Calculated properties

At the r2SCAN meta-GGA level, hexagonal ordered Zr0.5Ti0.5 (P-6m2, #187) shows a volume of 20.5 Å³ per atom.
At the r2SCAN+rVV10 level, orthorhombic SrAuSF (Cmme, #67) shows a volume of 19.3 Å³ per atom.
At the r2SCAN meta-GGA level, D022 vanadium trialuminide (external pressure of 6 GPa) shows a volume of 13.8 Å³ per atom.
At the r2SCAN+U level, orthorhombic Sr2FeCrO5 (Ima2, #46) shows a volume of 13.3 Å³ per atom.
At the r2SCAN meta-GGA level, trigonal SrAl2SiP (P3m1, #156) shows a volume of 21.9 Å³ per atom.
At the GGA-PBEsol level, Hg4TeS3 (P-43m) shows a volume of 27.7 Å³ per atom.
At the PET-OMat-S (machine-learned potential) level, 4H-zinc sulfide (P63mc, #186) shows a volume of 20.2 Å³ per atom. In the lab, ZnS (P63mc) shows a volume of 19.81 Å³/atom (4-layer polytype, diffraction).
According to vdW-DF3-opt2, CdI2-type magnesium bromide has a volume of 26.4 Å³ per atom.
At the GGA-PBEsol level, ilmenite-type NiMnO3 (R-3) shows a volume of 9.0 Å³ per atom.
According to GGA-PBEsol, α-boron (R-3m, #166) has a volume of 7.1 Å³ per atom. When it is measured, the volume is 7.32 Å³/atom (diffraction).
At the r2SCAN meta-GGA level, rhombohedral Cs2Cd6As5 (R-3m, #166) shows a volume of 29.3 Å³ per atom.
At the PET-OMat-S (machine-learned potential) level, cubic GaB3P4 (P-43m, #215) shows a volume of 13.8 Å³ per atom.
According to HSE06 hybrid DFT, monoclinic Al4CON2 (Pm, #6) has a volume of 10.7 Å³ per atom.
According to GGA-PBE, Ba2GeSe4 (P21/m) has a volume of 32.2 Å³ per atom. Experiment gives Ba2GeSe4 (P21/m) a volume of 30.72 Å³/atom (diffraction).
According to GGA-PBEsol, trigonal ordered Sc0.5Al0.5N (P3m1, #156) ((0001) in-plane biaxial strain of -3%) has a volume of 11.9 Å³ per atom.
According to r2SCAN meta-GGA, tetragonal Mn6Ru2Pt (I4/mmm, #139) has a volume of 14.1 Å³ per atom.